| crystal | symmetry | case | functional | result | measured |
|---|---|---|---|---|---|
| monoclinic Na2EuIO6 | P21/c, no. 14 | - | DFT-r2SCAN | absolute value of the spin moment μ_S at the Eu site (SOC included) 5.90 μB; net μ_spin (SOC) 5.98 μB per formula unit | - |
| rhombohedral BaHfBi2 | R-3m, no. 166 | - | r2SCAN+rVV10 | imaginary part of the interband dielectric function at 3 eV 9.8; imaginary part of the interband dielectric function at 5 eV 9.4 | - |
| tetragonal KCuO | I4/mmm, no. 139 | (001) biaxial strain, ε = +1.5% | DFT-HSE06 | V/N 21 A^3/atom | unstrained KCuO (I4/mmm): volume = 19.82 Å³/atom (diffraction) |
| Fd-3m Ge(110) on P-4m2 AlInP2(100) [zincblende (110)] | - | - | r2SCAN+rVV10 | interface separation work (W_sep) 2.24 J m-2; minimum film–substrate interatomic distance 2.37 Å; interfacial dipole step Δ_dip 0.14 eV | - |